{"formula": "orthorhombic AgLi3Se2", "sg": "Ibam", "xc": "HSE", "calculated energy band gap [eV]": 3.15}
{"formula": "orthorhombic Co5TaTi6", "sg": "Immm", "xc": "r²SCAN", "calculated energy band gap [eV]": 0.00}
{"formula": "Y2Ni5Cu5", "sg": "Pmmm", "xc": "r²SCAN", "calculated energy band gap [eV]": 0.00}
{"formula": "monoclinic WTiO5", "sg": "P21/c", "xc": "HSE", "calculated energy band gap [eV]": 3.88}
{"formula": "tetragonal MnCu2GeS4", "sg": "I-42m", "xc": "r²SCAN", "calculated energy band gap [eV]": 0.99, "experiment": "MnCu2GeS4 (Pmn21): band gap = 2.21 eV"}
{"formula": "Hg2La", "case": "(11-20) thin film, thickness ≈ 8 Å, Cu substituted for the outermost Hg", "xc": "LDA", "calculated energy band gap [eV]": 0.00}
{"formula": "monoclinic YDy2TbN4", "sg": "P2/m", "xc": "HSE", "remark": "4f levels left out", "calculated energy band gap [eV]": 0.89}
{"formula": "tetragonal IrPdLaGe2", "sg": "I-4m2", "case": "keeping the LaCoIrGe2 lattice", "xc": "r²SCAN", "calculated energy band gap [eV]": 0.00}
{"formula": "monoclinic Pb3Sn2Se6", "sg": "C2", "case": "keeping the Sn2Ge3Se6 lattice", "xc": "HSE03", "calculated energy band gap [eV]": 0.00}
{"formula": "monoclinic IrLaRb3O6", "sg": "C2", "xc": "HSE", "calculated energy band gap [eV]": 2.27}
{"formula": "trigonal C6H16ClN", "sg": "P31c", "xc": "HSE", "calculated energy band gap [eV]": 7.12}
{"formula": "monoclinic PdCuO3", "sg": "C2/m", "xc": "r2SCAN+U", "calculated energy band gap [eV]": 0.44}
{"formula": "orthorhombic HfGe", "sg": "Cmcm", "xc": "HSE", "calculated energy band gap [eV]": 0.00, "experiment": "HfGe (Pnma): band gap = 0 eV (metallic, no gap)"}
{"formula": "orthorhombic InMgYSe3", "sg": "Cmcm", "xc": "r2SCAN+rVV10", "calculated energy band gap [eV]": 1.88}
{"formula": "AlB2-type VB2", "sg": "P6/mmm", "case": "+1.5% uniaxial strain along [0001]", "xc": "PBEsol+DMFT", "calculated energy band gap [eV]": 0.00, "experiment": "unstrained VB2 (P6/mmm): band gap = 0 eV (a metal, no gap)"}
{"formula": "orthorhombic Cu3LiO2", "sg": "Ibam", "xc": "HSE", "calculated energy band gap [eV]": 1.88}
{"formula": "rhombohedral Ga3N2P", "sg": "R32", "case": "keeping the Ga3N2As lattice", "xc": "HSE12s", "calculated energy band gap [eV]": 2.94}
{"formula": "Bi7Sb3", "sg": "R3m", "xc": "r2SCAN+rVV10", "calculated energy band gap [eV]": 0.00}
{"formula": "Ag3CuO2", "sg": "R-3m", "xc": "HSE", "calculated energy band gap [eV]": 1.27}
{"formula": "orthorhombic Zn2Mg3Se2Te3", "sg": "Imm2", "case": "keeping the Cd3Zn2Se2Te3 lattice", "xc": "HSE12s", "calculated energy band gap [eV]": 2.51}
{"formula": "hexagonal Lu5Si3", "sg": "P63/mcm", "xc": "r²SCAN", "calculated energy band gap [eV]": 0.00}
{"formula": "monoclinic UK2B2O7", "sg": "C2/c", "xc": "HSE", "calculated energy band gap [eV]": 4.25}
{"formula": "triclinic C14H8Hg2I4S6", "sg": "P-1", "case": "+0.75% equibiaxial strain in (001)", "xc": "r2SCANh", "calculated energy band gap [eV]": 2.67}
{"formula": "tetragonal GaInAg2Pt4", "sg": "P4/mmm", "xc": "BEEF-vdW", "calculated energy band gap [eV]": 0.00}
{"formula": "orthorhombic GaMnMg2N4", "sg": "Pmn21", "xc": "HSE", "calculated energy band gap [eV]": 1.60}
{"formula": "monoclinic YLi5O4", "sg": "P2/m", "xc": "HSE", "calculated energy band gap [eV]": 5.94}
{"formula": "A-type Sc2O3", "xc": "HSE", "calculated energy band gap [eV]": 5.16, "experiment": "Sc2O3 (Ia-3): band gap = 5.7 eV"}
{"formula": "hexagonal InSc2", "sg": "P-62m", "xc": "r²SCAN", "calculated energy band gap [eV]": 0.00}
{"formula": "monoclinic ZnMg11La", "sg": "C2/m", "xc": "r²SCAN", "calculated energy band gap [eV]": 0.00}
{"formula": "K2PbSnO4", "sg": "Pmn21", "xc": "HSE", "calculated energy band gap [eV]": 3.70}
{"formula": "AlC3NS2Cl5", "sg": "P-1", "xc": "HSE", "calculated energy band gap [eV]": 1.41}
{"formula": "Li2Ni(CO3)2", "sg": "P21/c", "xc": "HSE", "calculated energy band gap [eV]": 5.27}